Simulation summary

PBEsol run on Heusler ScPd2Al (No. 225) finished: lowest zone-center optical phonon frequency (negative if imaginary) = 101.1 cm⁻¹, linear CTE α_avg (300 K) = 13.15 ppm/°C, Grüneisen γ(300 K) = 2.284, isobaric heat capacity at 300 K = 97.68 J/(mol K), standard entropy at 298.15 K = 140.08 J/(mol K)
PET-OMAD-S (machine-learned potential) run on L10 NiCu (No. 123) finished: lowest zone-center optical phonon frequency (negative if imaginary) = 193.3 cm⁻¹, linear CTE α_avg (300 K) = 14.11 ppm/°C, Grüneisen γ(300 K) = 2.254, isobaric heat capacity at 300 K = 47.50 J/(mol K), standard entropy at 298.15 K = 57.60 J/(mol K); vs lab value: Cu0.5Ni0.5 (alloy, Fm-3m): heat capacity 24 J/(mol K) (nominal 50/50 alloy)
PBEsol run on CaBe2As2 (P-3m1) finished: lowest zone-center optical phonon frequency (negative if imaginary) = 84.06 cm⁻¹, linear CTE α_avg (300 K) = 11.13 ppm/°C, α_⊥c(300 K) = 10.01 ppm/°C, CTE ∥ c at 300 K = 13.37 ppm/°C, Grüneisen γ(300 K) = 1.219, isobaric heat capacity at 300 K = 108.10 J/(mol K)
PBEsol run on ordered Cd0.5Zn0.5Se (No. 160) finished: lowest zone-center optical phonon frequency (negative if imaginary) = 39.98 cm⁻¹, linear CTE α_avg (300 K) = 6.307 ppm/°C, Grüneisen γ(300 K) = 0.681, isobaric heat capacity at 300 K = 47.98 J/(mol K), standard entropy at 298.15 K = 79.42 J/(mol K)
PBEsol run on cadmium zirconium oxide (CdZrO3) (No. 148) finished: lowest zone-center optical phonon frequency (negative if imaginary) = 110.0 cm⁻¹, average high-frequency dielectric constant = 4.892, linear CTE α_avg (300 K) = 7.611 ppm/°C, Grüneisen γ(300 K) = 1.277, isobaric heat capacity at 300 K = 101.95 J/(mol K), standard entropy at 298.15 K = 111.70 J/(mol K)
PBEsol run on InAlPSb (P3m1) finished: lowest zone-center optical phonon frequency (negative if imaginary) = 46.74 cm⁻¹, linear CTE α_avg (300 K) = 4.076 ppm/°C, α_⊥c(300 K) = 4.307 ppm/°C, CTE ∥ c at 300 K = 3.613 ppm/°C, Grüneisen γ(300 K) = 0.519, isobaric heat capacity at 300 K = 90.84 J/(mol K)
PBEsol run on magnesium sulfide (MgS) (No. 186) finished: lowest zone-center optical phonon frequency (negative if imaginary) = 59.65 cm⁻¹, linear CTE α_avg (300 K) = 4.185 ppm/°C, Grüneisen γ(300 K) = 0.454, isobaric heat capacity at 300 K = 43.92 J/(mol K), standard entropy at 298.15 K = 51.98 J/(mol K); vs lab value: MgS (Fm-3m): heat capacity 45.6 J/(mol K) (298.15 K, evaluated compilation), standard entropy 50.33 J/(mol K) (298.15 K); MgS (cubic, Fm-3m): linear thermal expansion coefficient 14.6 10⁻⁶/K
PBEsol run on indium gallium nitride (In2GaN3) (No. 164) finished: lowest zone-center optical phonon frequency (negative if imaginary) = 105.4 cm⁻¹, linear CTE α_avg (300 K) = 14.19 ppm/°C, α_⊥c(300 K) = 15.02 ppm/°C, CTE ∥ c at 300 K = 12.53 ppm/°C, Grüneisen γ(300 K) = 2.681, isobaric heat capacity at 300 K = 130.62 J/(mol K)
PET-OMAD-S (machine-learned potential) run on TlYTe2 (R-3m) finished: lowest zone-center optical phonon frequency (negative if imaginary) = 45.01 cm⁻¹, linear CTE α_avg (300 K) = 19.74 ppm/°C, α_⊥c(300 K) = 25.56 ppm/°C, CTE ∥ c at 300 K = 8.107 ppm/°C, Grüneisen γ(300 K) = 1.681, isobaric heat capacity at 300 K = 100.92 J/(mol K)
PET-OMAD-S (machine-learned potential) run on Li-Al compound Li3Al2 (No. 166) finished: lowest zone-center optical phonon frequency (negative if imaginary) = 212.1 cm⁻¹, linear CTE α_avg (300 K) = 25.22 ppm/°C, α_⊥c(300 K) = 22.42 ppm/°C, CTE ∥ c at 300 K = 30.83 ppm/°C, Grüneisen γ(300 K) = 1.250, isobaric heat capacity at 300 K = 111.00 J/(mol K)
PET-OMAD-S (machine-learned potential) run on ordered Ge0.5Si0.5O2 (No. 82) finished: lowest zone-center optical phonon frequency (negative if imaginary) = 156.6 cm⁻¹, linear CTE α_avg (300 K) = 12.52 ppm/°C, Grüneisen γ(300 K) = 0.531, isobaric heat capacity at 300 K = 49.53 J/(mol K), standard entropy at 298.15 K = 50.64 J/(mol K)
PET-OMAD-S (machine-learned potential) run on AgInTe2 (I-42d) finished: lowest zone-center optical phonon frequency (negative if imaginary) = 32.53 cm⁻¹, linear CTE α_avg (300 K) = 11.07 ppm/°C, Grüneisen γ(300 K) = 1.088, isobaric heat capacity at 300 K = 98.32 J/(mol K), standard entropy at 298.15 K = 188.36 J/(mol K); vs lab value: linear thermal expansion coefficient 4.3 10⁻⁶/K (chalcopyrite, polycrystal)
PBEsol run on Li-Pd-Ga compound Li2PdGa (No. 216) finished: lowest zone-center optical phonon frequency (negative if imaginary) = 159.4 cm⁻¹, linear CTE α_avg (300 K) = 18.13 ppm/°C, Grüneisen γ(300 K) = 1.550, isobaric heat capacity at 300 K = 90.68 J/(mol K), standard entropy at 298.15 K = 112.00 J/(mol K)
PET-OMAD-S (machine-learned potential) run on rubidium lithium selenide (RbLiSe) (No. 129) finished: lowest zone-center optical phonon frequency (negative if imaginary) = 68.35 cm⁻¹, linear CTE α_avg (300 K) = 28.89 ppm/°C, α_⊥c(300 K) = 35.67 ppm/°C, CTE ∥ c at 300 K = 15.34 ppm/°C, Grüneisen γ(300 K) = 1.304, isobaric heat capacity at 300 K = 72.54 J/(mol K)
PET-OMAD-S (machine-learned potential) run on titanium tantalum niobium carbide (TiTaNbC3) (No. 107) finished: lowest zone-center optical phonon frequency (negative if imaginary) = 146.1 cm⁻¹, linear CTE α_avg (300 K) = 5.534 ppm/°C, Grüneisen γ(300 K) = 1.627, isobaric heat capacity at 300 K = 109.26 J/(mol K), standard entropy at 298.15 K = 106.62 J/(mol K)
PET-OMAD-S (machine-learned potential) run on CaCo2Ge2 (I4/mmm) finished: lowest zone-center optical phonon frequency (negative if imaginary) = 142.6 cm⁻¹, linear CTE α_avg (300 K) = 11.41 ppm/°C, Grüneisen γ(300 K) = 1.473, isobaric heat capacity at 300 K = 116.15 J/(mol K), standard entropy at 298.15 K = 143.00 J/(mol K)
PET-OMAD-S (machine-learned potential) run on Ti (No. 191), at a pressure of 6 GPa finished: lowest zone-center optical phonon frequency (negative if imaginary) = 124.7 cm⁻¹, linear CTE α_avg (300 K) = 4.987 ppm/°C, α_⊥c(300 K) = 7.237 ppm/°C, CTE ∥ c at 300 K = 0.488 ppm/°C, Grüneisen γ(300 K) = 0.805, isobaric heat capacity at 300 K = 23.12 J/(mol K); vs lab value: Ti (P6/mmm) at ambient pressure: linear thermal expansion coefficient 8.36 10⁻⁶/K (polycrystal, 300 K, X-ray diffraction), linear thermal expansion coefficient 8.44 10⁻⁶/K (polycrystal, in the basal plane, 300 K, X-ray diffraction), linear thermal expansion coefficient 8.25 10⁻⁶/K (polycrystal, along c, 300 K, X-ray diffraction); Ti (P63/mmc) at ambient pressure: Grüneisen parameter 1.18, heat capacity 25 J/(mol K) (298.15 K, evaluated compilation)
PBEsol run on antifluorite Li2S, at a pressure of 15 GPa finished: lowest zone-center optical phonon frequency (negative if imaginary) = 483.4 cm⁻¹, linear CTE α_avg (300 K) = 8.337 ppm/°C, Grüneisen γ(300 K) = 0.935, isobaric heat capacity at 300 K = 55.23 J/(mol K), standard entropy at 298.15 K = 44.88 J/(mol K); vs lab value: Li2S (cubic, Fm-3m) at ambient pressure: standard entropy 63 J/(mol K)
PBEsol run on β-SrCN2 (No. 166) finished: lowest zone-center optical phonon frequency (negative if imaginary) = 202.9 cm⁻¹, linear CTE α_avg (300 K) = 8.116 ppm/°C, α_⊥c(300 K) = 12.91 ppm/°C, CTE ∥ c at 300 K = -1.465 ppm/°C, Grüneisen γ(300 K) = 0.842, isobaric heat capacity at 300 K = 70.88 J/(mol K)
PET-OMAD-S (machine-learned potential) run on TiAg2In (Fm-3m) finished: lowest zone-center optical phonon frequency (negative if imaginary) = 111.3 cm⁻¹, linear CTE α_avg (300 K) = 16.83 ppm/°C, Grüneisen γ(300 K) = 2.397, isobaric heat capacity at 300 K = 99.92 J/(mol K), standard entropy at 298.15 K = 165.96 J/(mol K)
PET-OMAD-S (machine-learned potential) run on lithium thallium selenide (LiTlSe2) (No. 122) finished: lowest zone-center optical phonon frequency (negative if imaginary) = 42.88 cm⁻¹, linear CTE α_avg (300 K) = 5.381 ppm/°C, Grüneisen γ(300 K) = 0.334, isobaric heat capacity at 300 K = 92.96 J/(mol K), standard entropy at 298.15 K = 157.20 J/(mol K)
PET-OMAD-S (machine-learned potential) run on sodium yttrium sulfide (NaYS2) (No. 166) finished: lowest zone-center optical phonon frequency (negative if imaginary) = 125.5 cm⁻¹, linear CTE α_avg (300 K) = 24.00 ppm/°C, α_⊥c(300 K) = 10.02 ppm/°C, CTE ∥ c at 300 K = 51.96 ppm/°C, Grüneisen γ(300 K) = 1.968, isobaric heat capacity at 300 K = 96.96 J/(mol K)
PET-OMAD-S (machine-learned potential) run on defect chalcopyrite HgAl2Se4 finished: lowest zone-center optical phonon frequency (negative if imaginary) = 48.05 cm⁻¹, linear CTE α_avg (300 K) = 9.938 ppm/°C, Grüneisen γ(300 K) = 0.696, isobaric heat capacity at 300 K = 162.19 J/(mol K), standard entropy at 298.15 K = 257.25 J/(mol K)
PBEsol run on chalcopyrite AgGaTe2 finished: lowest zone-center optical phonon frequency (negative if imaginary) = 31.28 cm⁻¹, linear CTE α_avg (300 K) = 6.622 ppm/°C, Grüneisen γ(300 K) = 0.726, isobaric heat capacity at 300 K = 97.00 J/(mol K), standard entropy at 298.15 K = 177.40 J/(mol K); vs lab value: linear thermal expansion coefficient 4.2 10⁻⁶/K, standard entropy 186.8 J/(mol K) (298 K, EMF)
PET-OMAD-S (machine-learned potential) run on molybdenum vanadium carbide (MoVC2) (No. 164) finished: lowest zone-center optical phonon frequency (negative if imaginary) = 204.8 cm⁻¹, linear CTE α_avg (300 K) = 6.010 ppm/°C, α_⊥c(300 K) = 7.942 ppm/°C, CTE ∥ c at 300 K = 2.147 ppm/°C, Grüneisen γ(300 K) = 1.810, isobaric heat capacity at 300 K = 73.20 J/(mol K)
PBEsol run on ordered Ga0.25Al0.75N (No. 115) finished: lowest zone-center optical phonon frequency (negative if imaginary) = 181.6 cm⁻¹, linear CTE α_avg (300 K) = 3.279 ppm/°C, Grüneisen γ(300 K) = 0.792, isobaric heat capacity at 300 K = 31.86 J/(mol K), standard entropy at 298.15 K = 23.66 J/(mol K)
PBEsol run on cesium lanthanum sulfide (CsLaS2) (No. 166) finished: lowest zone-center optical phonon frequency (negative if imaginary) = 56.38 cm⁻¹, linear CTE α_avg (300 K) = 13.80 ppm/°C, α_⊥c(300 K) = 10.97 ppm/°C, CTE ∥ c at 300 K = 19.46 ppm/°C, Grüneisen γ(300 K) = 1.332, isobaric heat capacity at 300 K = 97.08 J/(mol K)
PBEsol run on copper sulfide (CuS2) (No. 58) finished: lowest zone-center optical phonon frequency (negative if imaginary) = 84.49 cm⁻¹, linear CTE α_avg (300 K) = 13.17 ppm/°C, Grüneisen γ(300 K) = 1.540, isobaric heat capacity at 300 K = 69.81 J/(mol K), standard entropy at 298.15 K = 89.04 J/(mol K)
PET-OMAD-S (machine-learned potential) run on hcp Zr finished: lowest zone-center optical phonon frequency (negative if imaginary) = 66.16 cm⁻¹, linear CTE α_avg (300 K) = 6.704 ppm/°C, Grüneisen γ(300 K) = 0.981, isobaric heat capacity at 300 K = 24.28 J/(mol K), standard entropy at 298.15 K = 39.32 J/(mol K); vs lab value: linear thermal expansion coefficient 5.7 10⁻⁶/K (polycrystal, 298 K, CRC Handbook value), Grüneisen parameter 0.77 (at normal volume (V/V0 = 1)), heat capacity 25.5 J/(mol K) (hcp, 298 K), standard entropy 39 J/(mol K) (298 K)
PBEsol run on ordered Ga0.5In0.5As (No. 115) finished: lowest zone-center optical phonon frequency (negative if imaginary) = 45.86 cm⁻¹, linear CTE α_avg (300 K) = 5.947 ppm/°C, Grüneisen γ(300 K) = 0.705, isobaric heat capacity at 300 K = 47.32 J/(mol K), standard entropy at 298.15 K = 72.66 J/(mol K)
PET-OMAD-S (machine-learned potential) run on 6H-SiC finished: lowest zone-center optical phonon frequency (negative if imaginary) = 137.1 cm⁻¹, linear CTE α_avg (300 K) = 2.349 ppm/°C, α_⊥c(300 K) = 2.211 ppm/°C, CTE ∥ c at 300 K = 2.623 ppm/°C, Grüneisen γ(300 K) = 0.683, isobaric heat capacity at 300 K = 27.42 J/(mol K); vs lab value: linear thermal expansion coefficient 4.3 10⁻⁶/K (6H), linear thermal expansion coefficient 4.3 10⁻⁶/K (6H, in the basal plane), linear thermal expansion coefficient 4.7 10⁻⁶/K (6H, along c), heat capacity 27 J/(mol K) (6H, 300 K); SiC (phase not stated): Grüneisen parameter 0.76 (high-temperature value, thermal expansion)
PET-OMAD-S (machine-learned potential) run on AlB2-type TiB2 (No. 191), at a pressure of 5 GPa finished: lowest zone-center optical phonon frequency (negative if imaginary) = 515.9 cm⁻¹, linear CTE α_avg (300 K) = 5.299 ppm/°C, α_⊥c(300 K) = 2.131 ppm/°C, CTE ∥ c at 300 K = 11.63 ppm/°C, Grüneisen γ(300 K) = 1.420, isobaric heat capacity at 300 K = 43.44 J/(mol K); vs lab value: TiB2 (P6/mmm) at ambient pressure: linear thermal expansion coefficient 7.8 10⁻⁶/K, heat capacity 10.57 cal/(mol K) (293 K); TiB2 (hexagonal, P6/mmm) at ambient pressure: linear thermal expansion coefficient 6.6 10⁻⁶/K (in the basal plane, 298 to 1273 K), linear thermal expansion coefficient 8.6 10⁻⁶/K (along c, 298 to 1273 K)